Simulation summary

* Rb3Pa2H2O5 (I4/mmm): HSE06 size of the largest magnetic moment inside any protactinium atomic sphere 0.39 μB
* Cs3W2Cl9 (#194): HSE06 size of the largest magnetic moment inside any tungsten atomic sphere 1.64 μB
* Sr3Ce2ThBi6 (#12): HSE06 size of the largest magnetic moment inside any cerium atomic sphere 0.98 μB
* Zr2NbS6 (#12): HSE06 size of the largest magnetic moment inside any niobium atomic sphere 0.50 μB
* NaCdCrCl6 (#163): HSE06 size of the largest magnetic moment inside any chromium atomic sphere 2.77 μB
* KYbSe2 (R-3m): HSE06 size of the largest magnetic moment inside any ytterbium atomic sphere 0.96 μB [measured: ordered moment = 0.58 μB (single crystal, for Yb, nuclear Schottky anomaly in zero-field heat capacity)]
* Na2GaMoF8 (#65): HSE06 size of the largest magnetic moment inside any molybdenum atomic sphere 1.69 μB
* TaVO4 (#65): HSE06 size of the largest magnetic moment inside any vanadium atomic sphere 1.55 μB
* AuSiF6 (#2): HSE06 size of the largest magnetic moment inside any gold atomic sphere 0.65 μB
* AlVMoO6 (#102): HSE06 size of the largest magnetic moment inside any vanadium atomic sphere 0.81 μB, size of the largest magnetic moment inside any molybdenum atomic sphere 0.53 μB
* VP2O7 (#15): HSE06 size of the largest magnetic moment inside any vanadium atomic sphere 0.72 μB, size of the largest magnetic moment inside any oxygen atomic sphere 0.12 μB
* La2CuTiO6 (#14): HSE06 size of the largest magnetic moment inside any copper atomic sphere 0.76 μB
* La7BBr12 (R-3): HSE06 size of the largest magnetic moment inside any boron atomic sphere 0.17 μB, size of the largest magnetic moment inside any lanthanum atomic sphere 0.13 μB
* NiAl2O4 (Imma): HSE06 size of the largest magnetic moment inside any nickel atomic sphere 1.69 μB
* Ca2Mo3O8 (P-1): HSE06 size of the largest magnetic moment inside any molybdenum atomic sphere 1.04 μB
* Mn3TeO6 (#148): HSE06 size of the largest magnetic moment inside any manganese atomic sphere 4.20 μB
* La7OsCl12 (#148): HSE06 size of the largest magnetic moment inside any lanthanum atomic sphere 0.19 μB
* TlHg2PdBr8 (#2): HSE06 size of the largest magnetic moment inside any thallium atomic sphere 0.21 μB, size of the largest magnetic moment inside any bromine atomic sphere 0.13 μB
* BaAlOsO6 (#149): HSE06 size of the largest magnetic moment inside any osmium atomic sphere 0.45 μB
* K2Cr3Cl2F6 (#14): HSE06 size of the largest magnetic moment inside any chromium atomic sphere 3.11 μB
* AlRhIrO6 (#163): HSE06 size of the largest magnetic moment inside any iridium atomic sphere 0.81 μB, size of the largest magnetic moment inside any rhodium atomic sphere 0.34 μB, size of the largest magnetic moment inside any oxygen atomic sphere 0.23 μB
* Rb3Mn2Cl2F5 (#139): HSE06 size of the largest magnetic moment inside any manganese atomic sphere 4.23 μB
* CeMnI6 (#162): HSE06 size of the largest magnetic moment inside any manganese atomic sphere 4.60 μB
* Cs2LiNiF6 (#12): HSE06 size of the largest magnetic moment inside any nickel atomic sphere 0.83 μB